## monoclinic MgCdZn₂Se₂S₂ (space group C2)
MACE-MPA-0+D3(BJ) (machine-learned potential) results
E_f: -0.87 eV per atom

## orthorhombic La₃CuAl₄ (space group Pmmn)
DFT (r2SCAN) results
average Bader charge of La: 1.21 e
average Bader charge of Cu: -1.67 e
average Bader charge of Al: -0.49 e

## cubic Sc₂IrAg (space group Fm3̄m)
DFT (r2SCAN) results
D(E) averaged from about 0.2 eV below to about 0.2 eV above EF: 0.539 states/eV per atom
mean carrier speed at the Fermi energy: 5.176 10⁵ m/s

## 2H-LiTaS₂
DFT (r2SCAN) results
r²SCAN energy gap without spin-orbit interaction: 0.86 eV

## monoclinic Na₂B₂S₇ (space group C2/c)
DFT (r2SCAN) results
E_f: -0.67 eV per atom

## Mo4Co4Si7 (space group I4/mmm), no spin
DFT (r2SCAN) results
crystallographic density Dx: 7.39 g cm⁻³
cohesive energy Ec: 5.37 eV per atom
density of states at the Fermi energy: 0.494 per eV per atom

## tetragonal AgCuCdSnSe₄ (space group I4̄)
r²SCAN+rVV10 results
E_f: -0.40 eV per atom

## anhydrite (CaSO4) (space group Cmcm), Cl on O's site, site 8g at 0.17 0.51 0.25, in the growth that favours it most
r²SCAN with HSE06 band edges results
formation energy at the VBM for charge state +1: -0.49 eV
formation energy at the VBM for charge state 0: 2.84 eV
formation energy at the VBM for charge state -1: 6.77 eV

## ScMnRhPt (space group F-43m)
DFT (r2SCAN) results
Sc atomic magnetic moment μ(Sc): -0.03 Bohr magnetons
Mn atomic magnetic moment μ(Mn): 4.13 Bohr magnetons
Rh atomic magnetic moment μ(Rh): 0.54 Bohr magnetons
Pt atomic magnetic moment μ(Pt): 0.27 Bohr magnetons

## Cu2InGaSe4 (space group I-42m)
DFT (r2SCAN) results
conduction-band density-of-states effective mass: 0.039 m0
effective density of states at the conduction band edge at 300 K: 2e+17 per cm³
E_CB2 − E_CB1: 1.79 eV
effective mass of a hole (m*h): 0.65 m0
density-of-states mass md* for holes: 1.4 m0
effective valence band density of states (300 K): 4.3e+19 per cm³

## Ca5ZnPb3 (space group P63/mcm)
hybrid DFT (HSE06) results
theoretical energy gap: 0.00 eV

## monoclinic C₈H₄F₃N (space group P2₁/c), nitrogen vacancy (V_{N}), host decomposition products as atomic reservoirs
r²SCAN+rVV10 with HSE06 band edges results
formation energy with the Fermi level at midgap: 3.04 eV

## orthorhombic Hf₂CuAl (space group Amm2)
DFT (r2SCAN) results
width of the photon-energy range with hyperbolic dispersion: 0.00 eV
avg. Im ε_inter for λ from 800 to 2500 nm: 31

## monoclinic RbNaSb₂O₄ (space group C2)
hybrid DFT (HSE06) results
theoretical minimum direct energy gap: 3.43 eV
theoretical band gap including spin-orbit coupling: 3.27 eV
theoretical minimum direct band gap with spin-orbit coupling: 3.42 eV

## wurtzite GaN, interstitial hydrogen complexed with an arsenic atom occupying a nitrogen lattice site (Hᵢ–As_{N})
DFT (r2SCAN) results
metastable trap level Et − Ev (0/−): 1.48 eV

## monoclinic benzene (C₆H₆), under an applied pressure of 4 GPa
r²SCAN+rVV10 results
remark: doubtful
harmonic average of the effective mass of holes over crystal directions: 1.876 m0

## 1T-ZrS₂ (space group P3̄m1)
the RPA on formation and cohesion (on r²SCAN's orbitals) results
remark: from hcp Zr
energy of formation from the elements within the RPA: -1.73 eV per atom
lab value: formation enthalpy -573 kJ/mol (powder, assessed value from the OECD NEA thermochemical review)

## trigonal K₃SnGe₂Br₉ (space group P3̄m1)
r²SCAN+rVV10 results
me*: 0.25 m0

## tetragonal Sr₂Au₅Al (space group I4mm)
DFT (r2SCAN) results
λ at the reflectance dip: 690 nm
dip reflectance: 57 %

## tetragonal Ga₃AlP₄ (space group I4̄2m), n-type conduction
r²SCAN + spin-orbit coupling results
max. power factor/τ (Seebeck magnitude ≥ 100 μV/K, T = 600 K): 42 ×10¹⁰ W/(m K² s)

## cubic SrPt₄Sn₁₂ (space group Im3̄)
DFT (r2SCAN) results
Drude plasma frequency: 3.10 eV
Fermi velocity vF (rms): 4.56 ×10⁵ m/s
ρ0 × λ: 26.6 ×10⁻¹⁶ Ω m²

## Ba2GeN2 (space group Cmce)
DFT (r2SCAN) results
product of resistivity and electron mean free path along the least favourable axis: 763 ×10⁻¹⁶ Ω m²

## hexagonal HoGa₂ (space group P6/mmm)
DFT (r2SCAN) results
unscreened Drude plasma frequency ħω_p: 4.96 eV
minimum unscreened ħω_p over polarizations: 4.36 eV
ħω of the lowest plasmon: 14.32 eV
solar absorptance αs (opaque): 50 %
visible light transmittance of a 10 nm film: 27 %
width of the photon-energy range with hyperbolic dispersion: 0.00 eV

## orthorhombic V₃Ni₄Si₄ (space group Immm)
DFT (r2SCAN) results
net magnetic moment μ: 0.00 μB per atom